Simulation summary

* Ag3AsO4 (#161): r2SCAN bulk/shear modulus ratio 6.38, longitudinal speed of sound 3.77 km s⁻¹, vt 1.36 km s⁻¹, mean sound velocity vm 1.54 km s⁻¹, θ_Debye 188 K, κ_min 0.61 W m-1 K-1
* Rb2GaAlTe4 (Fddd): r²SCAN+rVV10 rubidium electric field gradient (Vzz) 2.27 ×10²¹ V/m², (Vxx − Vyy)/Vzz at the Rb site 0.86, size of the Rb NMR quadrupolar coupling CQ 7.32 MHz, max. NQR freq. (Rb) 4.08 MHz, gallium electric field gradient (Vzz) -0.51 ×10²¹ V/m², (Vxx − Vyy)/Vzz at the Ga site 0.27
* CaLaS2 (#123): LDA elastic Debye temperature θD 375.0 K
* Zr5In (#65), (100) face, 4.4 Å film: HSE12s electronic density of states near the Fermi level (within about 0.2 eV) 1.125 states/eV per atom
* ML WSi2N4 contacted by Au(100): r²SCAN+rVV10 with HSE06 band edges (remark: this method failed a lab check: a barrier's change between two contacts, against spectra) electron Schottky barrier 1.498 eV, hole Schottky barrier 1.196 eV
* TiV2N3 (R-3m), (10-11) surface: r2SCAN surface energy σ 1.95 J/m^2
* LaTlSe2 (#166): r2SCAN elastic stiffness coefficient c13 26.31 GPa, elastic stiffness coefficient c33 55.17 GPa, elastic stiffness coefficient c44 22.86 GPa, Poisson's ratio (Voigt–Reuss–Hill average) 0.273, polycrystalline P-wave velocity 3.198 km s⁻¹, aggregate shear-wave velocity VS 1.788 km s⁻¹
* BiI (F-43m): LDA calculated bandgap 0.00 eV [lab value: BiI (C2/m): band gap = 0.09 eV (ARPES)]
* C10H21NO7 (#4): r²SCAN+rVV10 average net Bader charge per C atom 0.50 e, average net Bader charge per H atom 0.23 e, average net Bader charge per O atom -1.21 e, average net Bader charge per N atom -1.30 e
* HgInAsSe (#160), at 300 K: r²SCAN+rVV10 wavenumber below which vibrational modes carry 50% of the heat current 43 cm-1, wavenumber below which vibrational modes carry 90% of the heat current 91 cm-1
* Zr2Zn3Ga (#69): r2SCAN formation energy per atom -0.47 eV atom⁻¹
* CaNi2Sb2 (#129): HSE06 calculated bandgap 0.00 eV